| Compound | Symmetry | System | Functional | Cell volume per atom [Å³ per atom] | expt. |
|---|---|---|---|---|---|
| C15 TiFe2 | Fd-3m | - | PBE | 12.8 | TiFe2 (P63/mmc): volume 12.89 Å³/atom (diffraction) |
| half-Heusler niobium iron antimonide | - | - | PBEsol | 17.0 | - |
| CdHgS2 | P3m1 | +1.5% biaxial strain in the (0001) plane | PBEsol | 25.6 | - |
| Zr2HS3Cl3 | Cm | - | r2SCAN+rVV10 | 23.7 | - |